crystal, symmetry, case, functional, remark, result, expt.
SnZnSbP, #9, -, HSE06 + SOC, -, "S (undoped, highest-σ direction, 600 K) -17 μV K⁻¹; S (undoped, highest-σ direction, 900 K) -22 μV K⁻¹; undoped Seebeck coefficient along the second-best conducting direction at 600 K -505 μV K⁻¹; undoped Seebeck coefficient along the second-best conducting direction at 900 K -332 μV K⁻¹; undoped Seebeck coefficient along the third-best conducting direction at 600 K -567 μV K⁻¹; undoped Seebeck coefficient along the third-best conducting direction at 900 K -388 μV K⁻¹", -
perovskite FeNaF3, -, -, r2SCAN+U, -, average volume of sodium atoms by Bader partitioning 8.2 Å³; average volume of iron atoms by Bader partitioning 9.6 Å³; average volume of fluorine atoms by Bader partitioning 14.3 Å³, -
CrBaRbO4, #62, -, r2SCAN+U shifted to the HSE06 gap, -, "long-wavelength refractive index 1.87; high-frequency dielectric constant ε∞ 3.49; refractive index at 589 nm 1.94; static electronic birefringence 0.014; Δn at 589 nm 0.040; E_onset (direct absorption, α = 1/μm) 2.38 eV", -
CrTmGe, #189, -, r2SCAN meta-GGA, -, E_f -0.63 eV per atom, -
Al3NP2, #186, -, DFT (PBEsol), -, min. optical phonon freq. at Γ (imag. as negative) 57.05 cm⁻¹, -
Mo(110) [Im-3m] on top of BaHfN2(001) [P4/nmm], -, -, r2SCAN+rVV10 with HSE06 band edges, this method failed a lab check: a barrier's change between two metals on one substrate, φBn 1.78 eV; φBp 0.361 eV, -
CsGaBP2O9H, #14, -, r2SCAN meta-GGA, -, formation energy relative to the convex hull 0.0 meV atom⁻¹; E_coh 5.28 eV per atom; calculated density 3.67 g/cm^3, -
PdAu3In2, C2/m, -, r2SCAN meta-GGA, -, Pd 4d projected DOS at the Fermi level (states/eV per Pd atom) 0.16; Au 5d projected DOS at the Fermi level (states/eV per Au atom) 0.076; In 5s projected DOS at the Fermi level (states/eV per In atom) 0.11; In 5p projected DOS at the Fermi level (states/eV per In atom) 0.30, -
UCdNa2Se4, #10, -, r2SCAN+rVV10, -, E_coh 3.85 eV per atom; calculated density 5.94 g/cm^3, -
Sn7Cu2Sr3, #65, Sn-119 Mossbauer data, r2SCAN meta-GGA, -, average isomer shift relative to CaSnO3 or SnO2 2.28 mm/s, -
Zn2Mo, #194, -, r2SCAN with the coupling to phonons, -, γ (r2SCAN) 4.93 mJ/(mol K²), -
B11 CuTi, -, +3% (110) biaxial strain, r2SCAN-L, -, cell volume per atom 14.8 Å3/atom, unstrained CuTi (P4/nmm): volume = 14.22 Å³/atom (diffraction)
Pb2BrF3, #12, -, r2SCAN meta-GGA, -, average volume of lead atoms by Bader partitioning 22.4 Å³; average volume of bromine atoms by Bader partitioning 37.6 Å³; average volume of fluorine atoms by Bader partitioning 13.5 Å³, -
β-CaB2H8, #84, -, r2SCAN meta-GGA, -, largest linear electro-optic coefficient 0.00 pm/V; max. electro-optic FOM (n³r) 0.00 pm/V; max. EO figure of merit n³r/εr (εr parallel to the field) 0.00 pm/V, -
SnCuBaGe2, #107, -, HSE06 hybrid DFT, -, "electronic density of states near the Fermi level (within about 0.4 eV) 0.240 states/eV per atom; maximum phonon frequency at Γ (simulation cell) 187.8 cm⁻¹; energy of mixing ΔE_mix (reference states: BaCuSn3 and BaCuGe3, both in space group I4mm) 24.72 meV atom⁻¹", -
RaCr(AsO4)2, C2/m, -, r2SCAN+U shifted to the HSE06 gap, -, index of refraction at 589 nm for light polarized 24° from the c-axis 1.91; real part of the refractive index at 589 nm with the electric field 25° off the b axis 1.95; refractive index nearly perpendicular to (100) at a wavelength of 589 nm 2.23, -